Computed values

Within PBEsol, quasi-harmonic to first order, at constant pressure, BaAg2GeS4 [#121] is found to have a heat capacity at constant pressure at 300 K by PBEsol of 187.2 J/(mol K).
Li4Rh7P6 [#229] was studied in a learned potential, quasi-harmonic to first order, at constant pressure, on a structure that the potential relaxed and DFT didn't, where its heat capacity at constant pressure at 300 K by a learned potential equals 374 J/(mol K).
Within a learned potential, harmonic, at constant volume, on a structure that the potential relaxed and DFT didn't, Ca2PbMoO6 [#7] is found to have a harmonic heat capacity at 298 K by a learned potential of 199 J/(mol K).
AgTe2 [#205] was studied in a learned potential, harmonic, at constant volume, on a structure that the potential relaxed and DFT didn't, where its harmonic heat capacity at 298 K by a learned potential equals 73.5 J/(mol K).
Within PBEsol, harmonic, Al3VO7 [#160] is found to have a ratio of the lowest phonon gap's upper edge to its lower (1 if there is no gap) by PBEsol of 1.08, a zero-point energy by PBEsol of 84.2 meV per atom, a vibrational entropy at 298 K by PBEsol of 167 J/(mol K) and a harmonic heat capacity at 298 K by PBEsol of 187 J/(mol K).
NaSnSb [#186] (temperature: 300) was studied in PET-OMAD, anharmonic (SCPH), at 300 K (on a structure that the potential relaxed and DFT didn't), where its volume at 300 K by SCPH in a learned potential equals 32.20 Å³ per atom and its vibrational entropy at 300 K by SCPH in a learned potential equals 140.1 J/(mol K).
Hf3TaC4 [#221] was studied in PBEsol, where its mean linear thermal expansion coefficient at 300 K equals 5.538 10⁻⁶/K, its mean Grüneisen parameter at 300 K equals 1.763, its heat capacity at constant pressure at 300 K equals 151.52 J/(mol K) and its entropy at 298.15 K equals 158.64 J/(mol K).
ordered CdTe0.75S0.25 [#215] was studied in PBEsol, where its mean linear thermal expansion coefficient at 300 K equals 5.012 10⁻⁶/K, its mean Grüneisen parameter at 300 K equals 0.543, its heat capacity at constant pressure at 300 K equals 48.32 J/(mol K) and its entropy at 298.15 K equals 89.80 J/(mol K).
KNbB2O6 [#9] was studied in PBEsol, harmonic, at constant volume, where its harmonic heat capacity at 298 K by PBEsol equals 163 J/(mol K).
A-site-ordered perovskite LaCu3Mn4O12 was studied in PBEsol, quasi-harmonic to first order, at constant pressure, with the electrons' part, if any, where its heat capacity at constant pressure at 300 K by PBEsol equals 398 J/(mol K).
Within PET-MAD, quasi-harmonic to first order, at constant pressure (on a structure that the potential relaxed and DFT didn't), LaPt [#62] is found to have a heat capacity at constant pressure at 300 K by a learned potential of 50.2 J/(mol K).
In experiments on LiH (Fm-3m), the linear thermal expansion coefficient is 36.5 10⁻⁶/K (300 K, quoted in Table 2), the heat capacity is 29.15 J/(mol K) (300 K) and the standard entropy is 20.01 J/(mol K) (298 K). LiH [Fm-3m] was studied in PBEsol (remark: doubtful), where its mean linear thermal expansion coefficient at 300 K equals 27.12 10⁻⁶/K, its mean Grüneisen parameter at 300 K equals 1.087, its heat capacity at constant pressure at 300 K equals 27.36 J/(mol K) and its entropy at 298.15 K equals 18.026 J/(mol K).
Within PET-OMat corrected by r²SCAN, by thermodynamic integration, TmAl2 [Fd-3m] is found to have a heat of fusion by a potential corrected by DFT of 101.4 kJ/mol, a change of volume on melting by a potential corrected by DFT of 12.2 % and a melting point of 1915 K.
antiperovskite Sc3AlC [Pm-3m] was studied in PET-OMAD-S (machine-learned potential), where its lowest optical phonon at the zone centre (negative if imaginary) equals 182.2 cm⁻¹, its mean linear thermal expansion coefficient at 300 K equals 7.763 10⁻⁶/K, its mean Grüneisen parameter at 300 K equals 1.131, its heat capacity at constant pressure at 300 K equals 108.25 J/(mol K) and its entropy at 298.15 K equals 118.60 J/(mol K).
Within PBEsol, NbMo [Pm-3m] is found to have a mean linear thermal expansion coefficient at 300 K of 5.557 10⁻⁶/K, a mean Grüneisen parameter at 300 K of 1.621, a heat capacity at constant pressure at 300 K of 47.58 J/(mol K) and an entropy at 298.15 K of 58.36 J/(mol K).
Within PBEsol, fergusonite YNbO4 [#15] is found to have a lowest optical phonon at the zone centre (negative if imaginary) of 135.1 cm⁻¹, a mean linear thermal expansion coefficient at 300 K of 8.094 10⁻⁶/K, a mean Grüneisen parameter at 300 K of 1.423, a heat capacity at constant pressure at 300 K of 115.14 J/(mol K) and an entropy at 298.15 K of 111.30 J/(mol K).
Rh3Pt [#221] was studied in PET-OMAD-S (machine-learned potential), where its mean linear thermal expansion coefficient at 300 K equals 7.780 10⁻⁶/K, its mean Grüneisen parameter at 300 K equals 2.461, its heat capacity at constant pressure at 300 K equals 96.00 J/(mol K) and its entropy at 298.15 K equals 127.52 J/(mol K).
DyB3O6 [#1] was studied in r²SCAN+rVV10, harmonic, where its ratio of the lowest phonon gap's upper edge to its lower (1 if there is no gap) by r2SCAN equals 1.01, its zero-point energy by r2SCAN equals 115.4 meV per atom and its vibrational entropy at 298 K by r2SCAN equals 139 J/(mol K).
half-Heusler MgAuSn [#216] was studied in PET-OMAD-S (machine-learned potential), where its lowest optical phonon at the zone centre (negative if imaginary) equals 132.2 cm⁻¹, its mean linear thermal expansion coefficient at 300 K equals 17.36 10⁻⁶/K, its mean Grüneisen parameter at 300 K equals 2.075, its heat capacity at constant pressure at 300 K equals 74.07 J/(mol K) and its entropy at 298.15 K equals 116.97 J/(mol K).
Within PBE, perovskite CsCdF3 is found to have a lowest optical phonon at the zone centre (negative if imaginary) of 73.27 cm⁻¹, a mean linear thermal expansion coefficient at 300 K of 17.26 10⁻⁶/K, a mean Grüneisen parameter at 300 K of 1.338, a heat capacity at constant pressure at 300 K of 119.65 J/(mol K) and an entropy at 298.15 K of 188.40 J/(mol K).
KCu3S2 [P-3m1] (element: K) was studied in r²SCAN, harmonic, at constant volume, where its harmonic heat capacity at 298 K by r2SCAN equals 138.0 J/(mol K).
K2PtBr4 [P4/mmm] was studied in PET-OMAD-S (machine-learned potential), where its entropy at 298.15 K equals 330.89 J/(mol K).
TiNbN2 [#187] was studied in PBEsol, where its lowest optical phonon at the zone centre (negative if imaginary) equals 202.1 cm⁻¹, its mean linear thermal expansion coefficient at 300 K equals 5.522 10⁻⁶/K, its thermal expansion coefficient across the c axis at 300 K equals 5.663 10⁻⁶/K, its thermal expansion coefficient along the c axis at 300 K equals 5.239 10⁻⁶/K, its mean Grüneisen parameter at 300 K equals 1.632 and its heat capacity at constant pressure at 300 K equals 75.00 J/(mol K).
Within PBEsol, half-Heusler TaFeSb [#216] is found to have a lowest optical phonon at the zone centre (negative if imaginary) of 184.1 cm⁻¹, a mean electronic relative permittivity of 20.99, a mean linear thermal expansion coefficient at 300 K of 6.223 10⁻⁶/K, a mean Grüneisen parameter at 300 K of 1.607, a heat capacity at constant pressure at 300 K of 69.57 J/(mol K) and an entropy at 298.15 K of 88.71 J/(mol K).